Computed values

* SrFe3(CO3)4 (space group R3): r2SCAN+U average spin moment per Fe atom including induced moments 4 Bohr magnetons
* Rb4KNaBi2 (space group P-6m2): r2SCAN+rVV10 average electron effective mass 0.11 m0
* Fr2KLaI6 (space group Fm-3m): PBE0 V/N 55.4 A^3/atom
* Sc3B4O (space group Imm2): phonons alone in r2SCAN, at 300 K electron λ_mfp (300 K, r2SCAN, any SOC correction applied) 10.0 nm, resistivity due to electron-phonon scattering at 300 K 23.12 μΩ cm
* Mn2CoZnC (space group P4/mmm): PBEsol+DMFT highest long-lived on-site d-electron moment in the paramagnetic (PM) phase 1.988 Bohr magnetons, largest instantaneous d-electron local moment 2.626 Bohr magnetons
* Ge2S3 (space group Pnma), electrons: r2SCAN with spin–orbit coupling (remark: The undoped crystal's own electrons and holes change the coefficient by 10 μV/K or more up to 10¹⁸ per cm³ at 600 K and up to 10¹⁹ at 900 K, and the second set's often at heavier doping and lower temperature too. Those values hang on the gap, and on giving electrons and holes the same relaxation time. r2SCAN usually makes a gap too narrow. HSE06 gives these bands a gap of 0.99 eV) (S²σ/τ)_max at T = 300 K 21 ×10¹⁰ W/(m K² s), (S²σ/τ)_max at T = 600 K 42 ×10¹⁰ W/(m K² s), (S²σ/τ)_max at T = 900 K 57 ×10¹⁰ W/(m K² s)
* CsLiHgSe2 (space group I-4m2): r2SCAN+rVV10 shifted to the HSE06 gap n∞ 2.42, high-frequency relative permittivity 5.85, optical constant n at 589 nm 2.74, Δn (long-wavelength limit) 0.047, optical birefringence at 589 nm 0.106, E_onset (direct absorption, α = 1/μm) 1.84 eV
* TaRhIrPt (space group Pmmm): DFT (r2SCAN) density of states at the Fermi level 0.61 per eV per atom
* Cs2PuBr5Cl (space group Cm): HSE06+SOC magnetization M 0.40 μB per atom
* orthorhombic SrSnO3 (001) (space group Pnma), outermost layer 2 O, subsurface O, from the bulk band edges: hybrid DFT (HSE06) surface ionization potential (IP) 7.40 eV [experiment: SrSnO3 (Pnma): surface ionisation energy = 7.923 eV (film, 11 nm, in situ UPS)]
* Co3NbO8 (space group Cc): r2SCAN+U energy separation to the next valence band of the same spin 0.04 eV
* C7H12ClCuN5O6 (space group P-1): r2SCAN+rVV10 minimum Cu–N interatomic distance 1.97 Å, minimum Cu–Cl interatomic distance 2.29 Å